DFT results

Within rVV10, C8H9NSe (#2) (at p = 1 GPa) (remark: without LO-TO splitting) is found to have a highest Γ-point phonon frequency of 3113 cm⁻¹.

Within PBEsol, VFeCoAl (#216) (remark: without LO-TO splitting) is found to have a highest Γ-point phonon frequency of 375 cm⁻¹.

Within AM05, NaSnH (#11) (remark: without LO-TO splitting) is found to have a highest Γ-point phonon frequency of 1374 cm⁻¹.

MgHfIrTl (F-43m) was studied in r2SCAN (remark: without LO-TO splitting), where its highest Γ-point phonon frequency equals 273 cm⁻¹.

Within PBEsol, C49 ZrSi2 (at p = 12 GPa) (remark: without LO-TO splitting) is found to have a highest Γ-point phonon frequency of 485 cm⁻¹.

In3BP4 (#160) (using the Ga3BP4 cell parameters) was studied in PET-MAD-S 1.6 (machine-learned potential) (remark: without LO-TO splitting), where its highest Γ-point phonon frequency equals 844 cm⁻¹.

Y2AgAuTe (#187) was studied in PBEsol (remark: without LO-TO splitting), where its highest Γ-point phonon frequency equals 199 cm⁻¹.

Within Stillinger-Weber (force field), Cd2HgS2Te (P3m1) (remark: without LO-TO splitting) is found to have a highest Γ-point phonon frequency of 356 cm⁻¹.

Within PBEsol, Ta2VSi2Ge (#65) (remark: without LO-TO splitting) is found to have a highest Γ-point phonon frequency of 418 cm⁻¹.

TaNbAs2 (Imm2) (+2.4% biaxial strain in the (001) plane, other dimensions held) was studied in vdW-DF2 (remark: without LO-TO splitting), where its highest Γ-point phonon frequency equals 218 cm⁻¹.

Within r2SCAN, BaSbF5 (Pbcm) (remark: without LO-TO splitting) is found to have a highest Γ-point phonon frequency of 528 cm⁻¹.

Within rVV10, Mg2Al2Te4Se (P-3m1) (+1% uniaxial strain along [1-100]) (remark: without LO-TO splitting) is found to have a highest Γ-point phonon frequency of 387 cm⁻¹.

Within r2SCAN, MgBePb2As4 (I-4) (remark: without LO-TO splitting) is found to have a highest Γ-point phonon frequency of 486 cm⁻¹.

Within r2SCAN+D3(BJ)-ATM, YNbO4 (#141) (remark: without LO-TO splitting) is found to have a highest Γ-point phonon frequency of 912 cm⁻¹. When YNbO4 (M fergusonite (monoclinic), C2/c) is measured, the highest zone-centre phonon is 815 cm⁻¹ (powder, Raman-active modes only, Raman spectroscopy).

Within r2SCAN, Zn2ScAsO6 (#15) (remark: without LO-TO splitting) is found to have a highest Γ-point phonon frequency of 729 cm⁻¹.

Within PBEsol, Bi2O2Te (#139) (+0.8% (001) biaxial strain) (remark: without LO-TO splitting) is found to have a highest Γ-point phonon frequency of 384 cm⁻¹.

Be2CuInTe4 (#121) (using the Be2CuGaTe4 cell parameters) was studied in r2SCAN (remark: without LO-TO splitting), where its highest Γ-point phonon frequency equals 476 cm⁻¹.

InTaO3 (#12) was studied in r2SCAN (remark: without LO-TO splitting), where its highest Γ-point phonon frequency equals 924 cm⁻¹.

Li2MgBr4 (#65) ([100]–[001] shear strain: +1.5%) was studied in MACE-MPA-0 (machine-learned potential) (remark: without LO-TO splitting), where its highest Γ-point phonon frequency equals 329 cm⁻¹.

La2MoO6 (I41/acd) was studied in r2SCAN (remark: without LO-TO splitting), where its highest Γ-point phonon frequency equals 916 cm⁻¹.

Within r2SCAN+rVV10, Sr(H2PO2)2 (#15) (remark: without LO-TO splitting) is found to have a highest Γ-point phonon frequency of 2448 cm⁻¹.

ordered Ge0.3Si0.7 (#44) (+1% uniaxial strain parallel to [010]) was studied in GFN1-xTB (tight binding) (remark: without LO-TO splitting), where its highest Γ-point phonon frequency equals 439 cm⁻¹. As measured, Ge0.3Si0.7 (alloy, Fd-3m) has a highest zone-centre phonon of 499 cm⁻¹ (film, Raman).

Ir3Ga2Al (#123) (+0.75% (001) biaxial strain) was studied in HSE06 (remark: without LO-TO splitting), where its highest Γ-point phonon frequency equals 383 cm⁻¹.

Pt2Au3 (#166) (-1% (0001) biaxial strain) was studied in EAM (force field) (remark: without LO-TO splitting), where its highest Γ-point phonon frequency equals 151 cm⁻¹.

Sc2AuAl (#123) was studied in PET-OMat-S (machine-learned potential) (remark: without LO-TO splitting), where its highest Γ-point phonon frequency equals 256 cm⁻¹.

HgRhF6 (#148) was studied in r2SCAN (remark: without LO-TO splitting), where its highest Γ-point phonon frequency equals 584 cm⁻¹.

Within SevenNet-0 (machine-learned potential), GdPtPO (#129) (remark: doubtful: it relaxed to a cell whose proportions differ from the given one's by over 8%; without LO-TO splitting) is found to have a highest Γ-point phonon frequency of 429 cm⁻¹.

Within r2SCAN, Dy3CuSnSe7 (#173) (remark: without LO-TO splitting) is found to have a highest Γ-point phonon frequency of 260 cm⁻¹.

Within r2SCAN, KNaPrNbO5 (#129) (remark: without LO-TO splitting) is found to have a highest Γ-point phonon frequency of 811 cm⁻¹.

Within r2SCAN, HfFeIrAl (#216) (using the HfFeIrIn cell parameters) (remark: doubtful: the run may have ended in a false, metastable or unconverged electronic or spin state; without LO-TO splitting) is found to have a highest Γ-point phonon frequency of 225 cm⁻¹.

Within r2SCAN+U, Sr2MoO4 (#61) (remark: has imaginary modes; without LO-TO splitting) is found to have a highest Γ-point phonon frequency of 811 cm⁻¹.

hcp Au (#194) (-0.5% uniaxial strain parallel to [11-20]) was studied in r2SCAN (remark: without LO-TO splitting), where its highest Γ-point phonon frequency equals 134 cm⁻¹.